crystal & space group & theory & result & experiment \\
\hline
CaNiAsN & P4/nmm & r²SCAN & shear modulus 60.3 GPa; Young's modulus 154 GPa; Poisson ratio 0.27; density 5.28 g/cm³; hydrostatic bulk modulus 112 GPa & - \\
Y$_2$Ni$_3$Rh & R$\bar{3}$m & r²SCAN & shear modulus 47 GPa; Young's modulus 125 GPa & - \\
CaSnP & P4/nmm & r2SCAN+rVV10 & shear modulus 31.8 GPa; Young's modulus 79.6 GPa; Poisson ratio 0.25; density 4.15 g/cm³; hydrostatic bulk modulus 53.5 GPa; universal anisotropy index 1.0 & - \\
InZr$_2$Te$_4$ & P2/m & GGA-PBEsol & shear modulus 18 GPa; Young's modulus 44 GPa & - \\
PdCrO4 & Cmmm & r²SCAN & shear modulus 97.9 GPa; Young's modulus 260 GPa; Poisson ratio 0.33; density 6.18 g/cm³; hydrostatic bulk modulus 247 GPa; universal anisotropy index 3.8 & - \\
Ti$_6$Ga$_2$H & P$\bar{3}$m1 & r²SCAN & shear modulus 48 GPa; Young's modulus 128 GPa & - \\
AuAlTe2 & Ibam & r2SCAN+rVV10 & shear modulus 15.0 GPa; Young's modulus 37.1 GPa; Poisson ratio 0.24; density 6.80 g/cm³; hydrostatic bulk modulus 20.1 GPa; universal anisotropy index 1.5 & - \\
VSbO$_2$ & C2/m & r2SCAN+U & shear modulus 54.6 GPa; Young's modulus 145 GPa; Poisson ratio 0.33; density 6.14 g/cm³; hydrostatic bulk modulus 140 GPa; universal anisotropy index 2.0 & - \\
ordered BaIn$_{2.5}$Ga$_{1.5}$ & P$\bar{4}$m2 & r²SCAN & shear modulus 22.0 GPa; Young's modulus 56.6 GPa; Poisson ratio 0.29; density 6.47 g/cm³; hydrostatic bulk modulus 44.3 GPa; universal anisotropy index 0.25 & - \\
Bi3Mg2Sb3O14 & R-3m & r²SCAN & shear modulus 88.0 GPa; Young's modulus 224 GPa; Poisson ratio 0.27; density 7.49 g/cm³; hydrostatic bulk modulus 165 GPa; universal anisotropy index 0.02 & - \\
La$_5$Sb$_3$Br & P6$_3$/mcm & r2SCAN+rVV10 & shear modulus 37.8 GPa; Young's modulus 94.5 GPa; Poisson ratio 0.25; density 6.96 g/cm³; hydrostatic bulk modulus 62.7 GPa; universal anisotropy index 0.05 & - \\
AcIrH$_4$ & C2/c & r²SCAN & shear modulus 24.1 GPa; Young's modulus 65.1 GPa; Poisson ratio 0.35; density 9.65 g/cm³; hydrostatic bulk modulus 72.6 GPa; universal anisotropy index 2.7 & - \\
KAgSe & P4/nmm & r²SCAN & shear modulus 14 GPa; Young's modulus 37 GPa & - \\
Sr11(CN2)2N6 & P42/mnm & r²SCAN & shear modulus 23.5 GPa; Young's modulus 62.4 GPa; Poisson ratio 0.33; density 4.10 g/cm³; hydrostatic bulk modulus 59.8 GPa; universal anisotropy index 0.66 & - \\
YCrO$_3$ & Pnma & r2SCAN+U+rVV10 & shear modulus 107 GPa; Young's modulus 275 GPa & - \\
hexagonal WC & P$\bar{6}$m2 & r²SCAN & shear modulus 297 GPa; Young's modulus 715 GPa & shear modulus = 270 GPa (298 K), Young's modulus = 696.27 GPa (293 K) \\
MnSc$_2$HfS$_6$ & R3 & r²SCAN & shear modulus 36.7 GPa; Young's modulus 96.1 GPa; Poisson ratio 0.31; density 4.11 g/cm³; hydrostatic bulk modulus 83.8 GPa; universal anisotropy index 0.05 & - \\
Sr$_3$GeO$_5$ & I4cm & r²SCAN & shear modulus 51.3 GPa; Young's modulus 127 GPa; Poisson ratio 0.24; density 5.18 g/cm³; hydrostatic bulk modulus 82.1 GPa; universal anisotropy index 0.29 & - \\
ScAl$_3$ & P6$_3$/mmc & r²SCAN & shear modulus 53.0 GPa; Young's modulus 133 GPa; Poisson ratio 0.25; density 3.04 g/cm³; hydrostatic bulk modulus 88.0 GPa; universal anisotropy index 0.75 & ScAl3 (L1_2, Pm-3m): bulk modulus = 99 GPa (298 K); ScAl3 (Pm-3m): shear modulus = 68.4 GPa (polycrystal, ultrasonic pulse echo), Young's modulus = 166 GPa (295 K), Poisson's ratio = 0.201, density = 3.032 g/cm³ (X-ray density) \\
Ca3Al2Si4 & C2/m & r²SCAN & shear modulus 40.6 GPa; Young's modulus 99.3 GPa; Poisson ratio 0.22; density 2.48 g/cm³; hydrostatic bulk modulus 57.3 GPa; universal anisotropy index 0.94 & - \\
ScCuAl$_2$ & Cmcm & r²SCAN & shear modulus 69.4 GPa; Young's modulus 171 GPa; Poisson ratio 0.23; density 4.15 g/cm³; hydrostatic bulk modulus 105 GPa; universal anisotropy index 0.65 & - \\
La$_3$InC & Pm$\bar{3}$m & r²SCAN & shear modulus 39.0 GPa; Young's modulus 95.9 GPa; Poisson ratio 0.23; density 6.23 g/cm³; hydrostatic bulk modulus 59.0 GPa; universal anisotropy index 0.00 & - \\
Zr$_3$Zn$_2$O & P4$_1$32 & r²SCAN & shear modulus 73.0 GPa; Young's modulus 185 GPa; Poisson ratio 0.27; density 7.20 g/cm³; hydrostatic bulk modulus 134 GPa; universal anisotropy index 0.00 & - \\
Mg$_2$TcO$_4$ & Imm2 & r²SCAN & shear modulus 67 GPa; Young's modulus 174 GPa & - \\
BaSi$_4$O$_9$ & P321 & r²SCAN & shear modulus 74.5 GPa; Young's modulus 186 GPa & - \\
Zr$_3$RhIrIn$_3$ & P$\bar{6}$ & r²SCAN & shear modulus 60.8 GPa; Young's modulus 158 GPa; Poisson ratio 0.30; density 9.42 g/cm³; hydrostatic bulk modulus 130 GPa; universal anisotropy index 0.17 & - \\
La$_3$BeAlS$_7$ & P6$_3$ & r²SCAN & shear modulus 32.8 GPa; Young's modulus 82.9 GPa; Poisson ratio 0.26; density 4.17 g/cm³; hydrostatic bulk modulus 57.8 GPa; universal anisotropy index 0.11 & - \\
In$_2$SiS$_3$ & P$\bar{1}$ & r2SCAN+rVV10 & shear modulus 10.0 GPa; Young's modulus 25.4 GPa; Poisson ratio 0.27; density 3.91 g/cm³; hydrostatic bulk modulus 17.8 GPa; universal anisotropy index 1.2 & - \\
ErOsB$_2$ & Pnma & r²SCAN & shear modulus 140 GPa; Young's modulus 349 GPa; Poisson ratio 0.24; density 12.9 g/cm³; hydrostatic bulk modulus 224 GPa; universal anisotropy index 0.24 & - \\
YTiAsO & P4/nmm & r²SCAN & shear modulus 47.1 GPa; Young's modulus 121 GPa; Poisson ratio 0.29; density 5.42 g/cm³; hydrostatic bulk modulus 92.9 GPa; universal anisotropy index 0.28 & - \\
NiPd$_3$Cu$_2$In$_2$ & Fmmm & r²SCAN & shear modulus 61 GPa; Young's modulus 162 GPa & - \\
ScNbRh6 & Fm-3m & r²SCAN & shear modulus 131 GPa; Young's modulus 333 GPa; Poisson ratio 0.27; density 10.8 g/cm³; hydrostatic bulk modulus 240 GPa; universal anisotropy index 0.46 & - \\